Computed values

Crystal; Symmetry; Case; lab value; Theory; Remark; Result
CoGaSn; F-43m; -; -; r2SCAN; -; "near-Fermi-level density of states (DOS, window half-width ≈ 0.2 eV) 0.647 states/eV per atom; mean Fermi speed 6.193 10⁵ m/s; shear modulus (VRH average) 44.90 GPa; Hill-averaged Young's modulus 119.8 GPa; elastic stiffness coefficient c11 181.2 GPa; elastic stiffness coefficient c12 89.53 GPa"
Rb2PtI4; I4/mmm; -; -; r2SCAN+rVV10; -; "energy above the hull (EAH) 46 meV atom⁻¹; cohesion energy 2.97 eV per atom; crystal density 4.72 g/cm3; SOC-corrected formation energy -0.997 eV per atom"
Sr8CuGa2; #12; -; -; r2SCAN; -; "ω_p 1.29 eV; RMS Fermi velocity 1.94 ×10⁵ m/s; λ × ρ_0 63.4 ×10⁻¹⁶ Ω m²; minimum plasma frequency 1.11 eV; largest intraband plasma frequency 1.47 eV; ρλ product along the best axis 54.6 ×10⁻¹⁶ Ω m²"
ordered Sn0.75Ge0.25S; #6; at T = 600 K; -; r2SCAN+rVV10; -; "median mean free path of heat carriers 7.2 nm; median phonon group velocity (heat-carrying modes) 1.7 km s⁻¹; median heat-carrier lifetime 4.0 ps"
Li3MnSbO6; #5; -; -; r2SCAN+U; -; E_form -2.0 eV per atom
MgBe4S5; I-4; (120) surface; -; r2SCAN+rVV10; -; E_surf 0.8 J m-2
Sr3Zr2O7; #139; valence-band holes; -; HSE06+SOC; -; "S at carrier concentration 1e+18 cm⁻³ and T = 900 K 798 μV/K; S at carrier concentration 1e+19 cm⁻³ and T = 900 K 600 μV/K; S at carrier concentration 1e+20 cm⁻³ and T = 900 K 403 μV/K; S at carrier concentration 1e+21 cm⁻³ and T = 900 K 217 μV/K"
CaY2HfSe6; #31; -; -; r2SCAN+rVV10; -; total magnetic moment per atom 0.0 μ_B/atom
MgScCu2Ga2; #164; -; -; PET-OMAD-S (machine-learned potential); -; E_form -0.4 eV per atom
Ba6Pd2AgAu; #146; -; -; r2SCAN; -; "distance between the nearest barium and palladium atoms 3.21 angstrom; distance between the nearest barium and gold atoms 3.29 angstrom; distance between the nearest barium and silver atoms 3.36 angstrom"
hexagonal lanthanum oxide; #164; ε_[1-100] = +1.5%, uniaxial; unstrained La2O3 (Ia-3): volume = 18.62 Å³/atom (diffraction); r2SCAN+SOC; -; volume 16 Å³ per atom
Sr2FeIr; R3m; -; -; r2SCAN+rVV10; -; "centre-to-centre layer separation in the crystal 8.20 angstrom; minimum interatomic separation between neighbouring layers 4.59 angstrom"
Tl3IBr4; #59; -; -; r2SCAN+rVV10; -; "distance between the nearest iodine and bromine atoms 2.72 angstrom; distance between the nearest thallium and bromine atoms 3.02 angstrom"
CaS2C2O6H6; #148; -; -; SOGGA; -; electron effective mass 0.81 m_e
Ba2Ca2BiSbO; #107; electron transport; -; r2SCAN+SOC; The undoped crystal's own electrons and holes change the coefficient by 10 μV/K or more up to 10¹⁸ per cm³ at 600 K and up to 10¹⁹ at 900 K, and the second set's often at heavier doping and lower temperature too. Those values hang on the gap, and on giving electrons and holes the same relaxation time. r2SCAN usually makes a gap too narrow. HSE06 gives these bands a gap of 0.39 eV; "S at carrier concentration 1e+18 cm⁻³ and T = 900 K -31 μV/K; S at carrier concentration 1e+19 cm⁻³ and T = 900 K -163 μV/K; S at carrier concentration 1e+20 cm⁻³ and T = 900 K -121 μV/K"
BaSr2Fe2O6; #139; -; -; HSE06; -; "maximum absolute local magnetic moment on Fe (atomic-sphere integration) 3.76 μ_B; maximum absolute local magnetic moment on O (atomic-sphere integration) 0.21 μ_B"
Tl2BiAsTe4; #10; -; -; r2SCAN+rVV10; -; calculated band-gap energy 0.2 eV
ScZrAl2; P4/mmm; (100) surface, ending in ScZr over 2 Al; -; r2SCAN; -; work function Φ 3.4 eV
Ta3Pd; #65; -; -; HSE06; -; "aggregate shear-wave velocity V_S 1.721 km s⁻¹; elastic-constant Debye temperature T_D 225.0 K"
Nb6Cu3Ag; #38; -; -; r2SCAN; -; lowest optical phonon frequency at Γ (imaginary shown as negative) 57.04 1/cm
Ag4SnP10; R3m; -; -; r2SCAN+SOC; The undoped crystal's own electrons and holes change the coefficient by 10 μV/K or more up to 10²⁰ per cm³ at 300 K, up to 10²⁰ at 600 K and up to 10²⁰ at 900 K, and the second set's often at heavier doping and lower temperature too. Those values, of which some even have their sign reversed, hang on the overlap, and on giving electrons and holes the same relaxation time. r2SCAN can close a real gap. HSE06 gives these bands no gap; "undoped conductivity σ along lattice vector a divided by scattering time τ at 300 K 9.2 ×10¹⁸ per Ω m s; undoped conductivity σ along lattice vector a divided by scattering time τ at 600 K 10 ×10¹⁸ per Ω m s; undoped conductivity σ along lattice vector a divided by scattering time τ at 900 K 12 ×10¹⁸ per Ω m s; intrinsic σ/τ along c at 300 K 6.7 ×10¹⁸ per Ω m s; intrinsic σ/τ along c at 600 K 7.5 ×10¹⁸ per Ω m s; intrinsic σ/τ along c at 900 K 8.7 ×10¹⁸ per Ω m s"
antiperovskite Co3PdN; -; -; -; r2SCAN; -; G 86 GPa
CaSnSe3; #148; at T = 600 K; -; r2SCAN+rVV10; -; "κ_lat (a axis) 1.3 W/m·K; lattice thermal conductivity along the b axis 1.3 W/m·K; κ_L along c 1.2 W/m·K"
Zr6Mn2Pt; #71; -; -; r2SCAN; -; volume 20 Å³ per atom